| Element | First electron affinity (kJ/mol) |
|---|---|
| aluminum (Al) | 42 |
| silicon (Si) | 134 |
| phosphorus (P) | 72 |
| sulfur (S) | 200 |
| chlorine (Cl) | 349 |
| argon (Ar) | unbound |